With HSE06 with spin–orbit coupling, we obtain for n-type conduction in O6TeY2 (P212121) a highest power factor normalised by the relaxation time at 300 K of 3.0 ×10¹⁰ W/(m K² s), a highest power factor normalised by the relaxation time at 600 K of 7.7 ×10¹⁰ W/(m K² s) and a highest power factor normalised by the relaxation time at 900 K of 12 ×10¹⁰ W/(m K² s).
Calculations on Ir2Sn2Sr (I4/mmm) with DFT (r2SCAN) yield a λ at the reflectance dip of 480 nm and a R at the reflectance dip of 39 %.
Calculations on HfS2 (R-3m) with r2SCAN+rVV10 yield an average QTAIM charge of Hf of 2.24 e and an average QTAIM charge of S of -1.12 e.
Calculations on Al2BGaIn2P6 (Cm) with M05 yield a calculated energy band gap of 2.26 eV.
With r2SCAN+rVV10, we obtain for MnO8Tc2 (C2/m) an energy above the convex hull of 2 meV per atom, a cohesive energy of 5.24 eV atom⁻¹ and a mass density of 4.05 g/cm³.
Calculations on Y3ScRh4 (P4/mmm) with DFT (r2SCAN) yield an unscreened free-electron (Drude) plasma energy of 4.78 eV, a minimum unscreened ħω_p over polarizations of 4.70 eV, a position of the lowest plasmon resonance of 10.90 eV, a plasmonic figure of merit −ε′/ε″ at 633 nm of 0.49, an opaque-surface solar absorptance α_sol of 40 % and a T_lum (film thickness 10 nm) of 45 %.
Calculations on Li2O6PaSb (R-3) with DFT (r2SCAN) yield a conduction-band effective mass parallel to the ab plane of 30 m0.
With hybrid DFT (HSE06), we obtain for Al4As4GaSb (Imm2) (on the lattice of InAl4As4Sb) a calculated Eg (direct) of 1.657 eV.
Calculations on CaGa2Ir3 (P6/mmm) with DFT (r2SCAN) yield an unscreened free-electron (Drude) plasma energy of 5.62 eV, a minimum unscreened ħω_p over polarizations of 3.79 eV, a position of the lowest plasmon resonance of 5.37 eV, a plasmonic figure of merit −ε′/ε″ at 633 nm of 1.1, an opaque-surface solar absorptance α_sol of 32 % and a T_lum (film thickness 10 nm) of 33 %.
Calculations on C10H8F3NO (P-1) with r2SCAN+rVV10 yield a single-crystal elastic constant C11 of 20.4 GPa, a single-crystal elastic constant C12 of 9.8 GPa, a single-crystal elastic constant C13 of 11.0 GPa, a single-crystal elastic constant C22 of 14.6 GPa, a single-crystal elastic constant C23 of 4.4 GPa and a single-crystal elastic constant C33 of 30.5 GPa.
With DFT (r2SCAN), we obtain for SrSiO3 (Pna21) a compression modulus of 63 GPa. Measurements on SrSiO3 (Pm-3m) find a bulk modulus of 211 GPa (diamond-anvil cell P-V data).
Calculations on the 119Sn Mössbauer spectrum of Sc5Sn2Sb2 (Cmce) with DFT (r2SCAN) yield a Sn isomer shift relative to CaSnO3 or SnO2 of 1.80 mm/s, a Sn Mössbauer ΔEQ of -0.84 mm/s, an EFG tensor eigenvalue Vzz for Sn of 10.2 ×10²¹ V/m² and an electric field gradient asymmetry η at the tin nucleus of 0.03.
Calculations on PdSnTe3 (C2/m) with r2SCAN+rVV10 yield a m*_DOS (electrons) of 1.5 m0, an effective density of states at the conduction band edge at 300 K of 4.5e+19 cm⁻³, an energy separation between the two lowest conduction bands of 0.24 eV, an effective hole mass of 0.83 m0, a hole DOS mass mdh of 1.3 m0 and a VB effective density of states at 300 K of 3.7e+19 cm⁻³.
Calculations on Mg5S3SeTe (Imm2) (+4.5% shear strain between [100] and [010]) with DFT-PBEsol yield a static relative permittivity of 7.3.
Calculations on As2KMg2Rb (P4mm) with hybrid DFT (HSE06) yield a calculated minimum direct energy gap of 1.97 eV and a calculated electronic band gap Eg with SOC included of 1.82 eV.
With DFT (r2SCAN), we obtain for CCo4Ga2Mn2 (I4/mmm) a plasma frequency ωp of 3.35 eV, a root mean square (RMS) electron velocity on the Fermi surface of 5.03 ×10⁵ m/s, a λ × ρ0 of 23.6 ×10⁻¹⁶ Ω m², a lowest free-carrier plasma energy of 3.19 eV, a maximum plasma frequency of 3.43 eV and an electrical resistivity times electron mean free path (ρ·λ) for transport along the best axis of 23.4 ×10⁻¹⁶ Ω m².
Calculations on GeSi3O8 (P3221) with DFT (r2SCAN) yield a percentage change in lattice constant a for a volume change of 1% of 0.38 and a percent expansion of the c axis for 1% volume expansion of 0.24.
With HSEsol, we obtain for GaIn3NSb3 (Pm) a volume per atom of 26.8 A^3/atom.
With r2SCAN+rVV10, we obtain for Ba2GaNi2 (R-3m) a total magnetic moment per atom of 0.19 μB per atom.
Calculations on La5Sb2Te2 (Cmce) with r2SCAN+rVV10 yield a La-5d N(EF) per eV per La atom of 1.00, a La-4f N(EF) per eV per La atom of 0.092, a Sb-5s N(EF) per eV per Sb atom of 0.011, a Sb-5p N(EF) per eV per Sb atom of 0.097, a Te-5s N(EF) per eV per Te atom of 0.005 and a Te-5p N(EF) per eV per Te atom of 0.060.
With DFT (r2SCAN), we obtain for Mn2Al5 (C2/m) a single-crystal elastic constant C44 of 79.4 GPa, a single-crystal elastic constant C55 of 59.4 GPa, a single-crystal elastic constant C66 of 80.0 GPa, a single-crystal elastic constant C15 of -12.0 GPa, a single-crystal elastic constant C25 of -2.6 GPa and a single-crystal elastic constant C35 of 7.8 GPa.
Calculations on n-type conduction in O8Pt3Sr2 (C2/m) with r2SCAN with spin–orbit coupling (remark: The undoped crystal's own electrons and holes change the coefficient by 10 μV/K or more up to 10¹⁸ per cm³ at 900 K, and the second set's often at heavier doping and lower temperature too. Those values hang on the gap, and on giving electrons and holes the same relaxation time. r2SCAN usually makes a gap too narrow. HSE06 gives these bands a gap of 2.90 eV) yield a S (900 K, doping 1e+18 cm⁻³) of -757 μV/K, a S (900 K, doping 1e+19 cm⁻³) of -570 μV/K, a S (900 K, doping 1e+20 cm⁻³) of -372 μV/K and a S (900 K, doping 1e+21 cm⁻³) of -174 μV/K.
Calculations on a (010) slab of GePdY (Imm2) (top layer a half layer of Y, then Pd and, on the other side, top layer a half layer of Y, then PdGe) with DFT (r2SCAN) yield an average surface formation energy of 1.50 J/m^2 and a mean tensile surface stress averaged over in-plane directions of 0.8 N/m.
Calculations on Zr_Ac in AcAgCaTe3 (P21/m) (in the growth that favours it most) with r2SCAN+rVV10 with HSE06 band edges yield a defect formation energy of the +1 charge state for EF at the valence band edge of 0.72 eV, a defect formation energy of the 0 charge state for EF at the valence band edge of 1.81 eV and a defect formation energy of the -1 charge state for EF at the valence band edge of 3.35 eV.